DFT results

tetragonal GaIrMn2 in P4/mmm was studied in r2SCAN meta-GGA, where its Mn-3d N(E_F) per eV per Mn atom equals 0.41, its Ir-5d N(E_F) per eV per Ir atom equals 0.45, its Ga-4s N(E_F) per eV per Ga atom equals 0.12 and its Ga-4p N(E_F) per eV per Ga atom equals 0.23.

orthorhombic InPdMg in Pnma was studied in r2SCAN meta-GGA, where its d_NN(Pd–In) equals 2.71 Å and its d_NN(Mg–Pd) equals 2.76 Å.

Within r2SCAN+U, rhombohedral Ni3K2F8 in R-3m is found to have a modulus of rigidity (G) of 20 GPa and a Young's modulus (Y) of 52 GPa.

a film of amorphous B0.9P0.1O1.6 on Ge7Sn was studied in r2SCAN with hybrid band edges (remark: a learned potential made the glass; this method failed its lab check), where its conduction band offset (CBO, B0.9P0.1O1.6 relative to Ge7Sn) equals 4.741 eV and its valence band offset (VBO, hole barrier) equals 5.752 eV.

Electrons as charge carriers in monoclinic HfLi2O3 in C2/c was studied in r2SCAN + SOC, where its (S²σ/τ)_max at T = 300 K equals 9.8 ×10¹⁰ W/(m K² s), its (S²σ/τ)_max at T = 600 K equals 28 ×10¹⁰ W/(m K² s) and its (S²σ/τ)_max at T = 900 K equals 47 ×10¹⁰ W/(m K² s).

Within r2SCAN meta-GGA, Nd3NiGaS7 in P63 is found to have a Ni-site V_zz of 1.06 ×10²¹ V/m², a η_Q(Ni) of 0.00, an unsigned quadrupole coupling constant (QCC) of Ni of 4.16 MHz, a maximum nickel nuclear quadrupole resonance (NQR) frequency of 2.08 MHz, a Ga-site V_zz of -0.24 ×10²¹ V/m² and a η_Q(Ga) of 0.00.

BaCe2NiS5 in I4/mcm was studied in r2SCAN meta-GGA, where its electron band mass equals 7.60 m₀.

monoclinic Al3Zn4Ag2 in C2/m was studied in r2SCAN meta-GGA, where its average Bader volume of Ag equals 19.3 Å3, its average Bader volume of Zn equals 16.4 Å3 and its average Bader volume of Al equals 12.5 Å3.

MgZr3N in Pm-3m was studied in anisotropic Eliashberg theory in r2SCAN, where its superconducting transition temperature from anisotropic Eliashberg theory in r2SCAN, including any correction for spin-orbit coupling equals 0.3 K.

The point defect Ru(i) in t-ZrO2 was studied in DD-RSH-CAM (remark: further charges may be stable), where its trap level E_t − E_v (+4/+3) equals 1.45 eV, its trap depth E_c − E_t (+4/+3) equals 5.21 eV, its trap level E_t − E_v (+3/+2) equals 2.70 eV, its trap depth E_c − E_t (+3/+2) equals 3.96 eV, its trap level E_t − E_v (+2/0) equals 5.00 eV and its trap depth E_c − E_t (+2/0) equals 1.66 eV.

Within PBEsol+U, Zn2GaPN4 in I-4 (+1% biaxial strain in the (001) plane) is found to have an E_strain of 1.505 meV/atom and a ⟨σ_∥⟩ (tension positive) of 2.478 GPa.

Ti6Ga2As in P-62m was studied in HSE12s, where its near-Fermi-level density of states (DOS, window half-width ≈ 0.2 eV) equals 0.561 states/eV per atom.

tetragonal SnMnCo2 in P4/mmm was studied in r2SCAN meta-GGA, where its Co magnetic moment equals 1.03 Bohr magnetons, its Mn magnetic moment equals 3.43 Bohr magnetons and its Sn magnetic moment equals -0.07 Bohr magnetons. Experiment gives SnMnCo2 (L2_1, Fm-3m) an ordered moment of 0.75 μB (for Co) and an ordered moment of 3.6 μB (for Mn).

amorphous GeSiTe (atomic ratio Ge:Si:Te = 32:18:50) was studied in r2SCAN with HSE06's shift (remark: a learned potential made the glass), where its refractive index at 1550 nm equals 4.031.

ε-InSe in P-6m2 (+2.4% biaxial strain in the (0001) plane) was studied in rev-vdW-DF2, where its lowest Γ-point phonon frequency excluding acoustic modes (imaginary reported as negative) equals 23.34 cm⁻¹.

Within rVV10, Sn3S5Se in P31m (-1.5% biaxial strain in the (0001) plane) is found to have a lowest Γ-point phonon frequency excluding acoustic modes (imaginary reported as negative) of 60.18 cm⁻¹.

body-centered cubic Na was studied in revPBE, where its volume equals 39.3 A^3/atom. Measurements on Na (Im-3m) find a volume of 37.71 Å³/atom (5 K, diffraction).

trigonal BiMg2CaAs in P3m1 (T = 300 K) was studied in r2SCAN+rVV10, where its 50% thermal conductivity accumulation frequency at 100 nm grain size equals 52 cm⁻¹ and its 90% thermal conductivity accumulation frequency at 100 nm grain size equals 127 cm⁻¹.

hexagonal Ni5Si(10-10) in P-62m (thickness t = 11.0 Å) was studied in HSE06 hybrid DFT, where its theoretical band gap equals 0.00 eV.

orthorhombic La2SrSe4 in Cmcm was studied in r2SCAN+rVV10, where its average Bader volume of Sr equals 20.5 Å3, its average Bader volume of La equals 22.1 Å3 and its average Bader volume of Se equals 38.4 Å3.

Within r2SCAN+D3(BJ), monoclinic ordered Al0.125In0.875Se in Cm is found to have a hole conductivity effective mass (directional harmonic mean) of 0.270 m₀ and a mixing energy relative to InSe and AlSe in the P63/mmc structure of 2.876 meV/atom.

orthorhombic CdPbLi2F8 in Cmmm was studied in r2SCAN shifted to the HSE06 gap, where its RI at 589 nm (along a) equals 1.52, its n_b(589 nm) equals 1.59 and its c-axis refractive index at 589 nm equals 1.57.

orthorhombic IrTiZr in Imma was studied in PET-MAD-S 1.6 (machine-learned potential) (remark: without LO-TO splitting), where its highest phonon wavenumber at q = 0 (without LO–TO splitting) equals 310 cm⁻¹.

Within Boltzmann equation in r2SCAN, cubic Sc2ZnS4 in Fd-3m is found to have a fraction of the phonon thermal conductivity carried by interband tunneling at 300 K (r2SCAN BTE) of 3.77 %, a ratio of maximum to minimum directional lattice thermal conductivity at 300 K from the Boltzmann transport equation with the r2SCAN functional of 1.00, a 300 K lattice thermal conductivity (LTC) in the lowest-κ direction from r2SCAN Boltzmann transport calculations of 8.98 W m-1 K-1, a ⟨Γ/ω⟩ (phonon BTE, r2SCAN, 300 K) of 1.53 %, a lattice thermal conductivity (κ_xx + κ_yy + κ_zz)/3 at 300 K (r2SCAN, BTE) of 8.98 W m-1 K-1 and an average lattice thermal conductivity at 300 K for a grain size of 20 nm (r2SCAN) of 2.36 W m-1 K-1.

monoclinic C2H5N4O3PZn in C2/c was studied in r2SCAN+rVV10, where its modulus of rigidity (G) equals 8.2 GPa, its Young's modulus (Y) equals 21.9 GPa, its Poisson's coefficient ν equals 0.34, its mass per unit volume equals 2.26 g/cc, its bulk modulus −V(∂P/∂V) equals 15.9 GPa and its A^U equals 16.

Within r2SCAN+rVV10, triclinic SnThLi2Cl8 in P-1 is found to have an electron m* (∥ c) of 1.2 m₀, an electron effective mass along an axis tilted 21 degrees from [110] of 23 m₀ and an electron effective mass along an axis tilted 22 degrees from [1−10] of 30 m₀.

tetragonal ordered Ba0.5Sr0.5Ca2PAs in I4mm was studied in GGA-PBEsol, where its volume equals 34.3 A^3/atom.

Li7Si2 in P-3m1 was studied in r2SCAN meta-GGA, where its mass per unit volume equals 1.31 g/cc, its energy relative to competing phases equals 19 meV/atom, its cohesive energy (E_coh) equals 2.50 eV atom⁻¹ and its electronic DOS g(E_F) equals 0.24 per eV per atom. As measured, Li7Si2 (Pbam) has a density of 1.292 g/cm³.

monoclinic MgAg2Cl6 in P2_1/c was studied in r2SCAN+rVV10, where its energy separation to the next valence band of the same spin equals 0.00 eV.

Within r2SCAN meta-GGA, orthorhombic ordered Ga0.25Al0.75P0.5Sb0.5 in Amm2 is found to have a formation energy from the elements of -0.40 eV atom⁻¹.

Within HSE06 + SOC, monoclinic ScY5N6 in C2/m is found to have a conductivity-to-relaxation-time ratio (undoped, most conductive direction, 600 K) of 0.00034 ×10¹⁸ per Ω m s, a conductivity-to-relaxation-time ratio (undoped, most conductive direction, 900 K) of 0.019 ×10¹⁸ per Ω m s, a second-largest eigenvalue of the σ/τ tensor at zero doping and 600 K of 0.00034 ×10¹⁸ per Ω m s, a second-largest eigenvalue of the σ/τ tensor at zero doping and 900 K of 0.019 ×10¹⁸ per Ω m s, an undoped conductivity-to-relaxation-time ratio in the third most conductive principal direction at 600 K of 0.00034 ×10¹⁸ per Ω m s and an undoped conductivity-to-relaxation-time ratio in the third most conductive principal direction at 900 K of 0.019 ×10¹⁸ per Ω m s.

Within GGA-PBEsol, tetragonal Cu2Ti3 in I4/mmm is found to have a volume of 14.4 A^3/atom.